{"formula": "VRb2Cl3F", "sg": "Immm", "case": "+2.4% uniaxial strain along [001]", "xc": "CHGNet 0.3.0 (machine-learned potential)", "remark": "not the ground state", "mean atomic volume [Å^3/atom]": 27.6}
{"formula": "ZnMn3C", "sg": "Pm-3m", "case": "-1.2% biaxial strain in the (110) plane", "xc": "MACE-MPA-0 (machine-learned potential)", "mean atomic volume [Å^3/atom]": 11.4}
{"formula": "Fr2RbBiH5F", "sg": "I4mm", "xc": "DFT (PBEsol)", "mean atomic volume [Å^3/atom]": 23.3}
{"formula": "Rh4NiCa2Sb3", "sg": "P-4m2", "xc": "r2SCAN meta-GGA", "mean atomic volume [Å^3/atom]": 19.9}
{"formula": "Ca3Ni3Cu", "sg": "Cmcm", "xc": "r2SCAN meta-GGA", "mean atomic volume [Å^3/atom]": 19.1}
{"formula": "AlPtCa", "sg": "Pnma", "xc": "r2SCAN meta-GGA", "mean atomic volume [Å^3/atom]": 19.9, "lab value": "volume = 19.82 Å³/atom (293 K, diffraction)"}
{"formula": "pyrochlore calcium pyrotantalate", "case": "-4.5% uniaxial strain along [111]", "xc": "vdW-DF-cx", "mean atomic volume [Å^3/atom]": 12.6, "lab value": "unstrained Ca2Ta2O7 (Fd-3m): volume = 12.67 Å³/atom (diffraction)"}
{"formula": "FeCaF4", "sg": "I4/mcm", "xc": "r2SCAN+U", "mean atomic volume [Å^3/atom]": 12.7}
{"formula": "TlRbS2", "sg": "I4/mcm", "xc": "r2SCAN+rVV10", "mean atomic volume [Å^3/atom]": 27.5}
{"formula": "Sn2AlAuBa", "sg": "I4mm", "xc": "r2SCAN meta-GGA", "mean atomic volume [Å^3/atom]": 26.3}
{"formula": "Nb6CS2", "sg": "P2_1/c", "xc": "r2SCAN meta-GGA", "mean atomic volume [Å^3/atom]": 15.3}
{"formula": "Ag2Mo6Ta6Mg4C9", "sg": "C2/m", "xc": "r2SCAN-L", "mean atomic volume [Å^3/atom]": 13.7}
{"formula": "PaIn2Br4Cl2", "sg": "C2/m", "xc": "r2SCAN+rVV10", "mean atomic volume [Å^3/atom]": 33.1}
{"formula": "InPt9Hf2", "sg": "P4/mmm", "xc": "r2SCAN meta-GGA", "mean atomic volume [Å^3/atom]": 16.1}
{"formula": "RbSnSb", "sg": "R3m", "xc": "PBEsol+D3(BJ)", "mean atomic volume [Å^3/atom]": 35.8}
{"formula": "SnBePSb", "sg": "Cc", "xc": "HSE06 hybrid DFT", "mean atomic volume [Å^3/atom]": 23.4}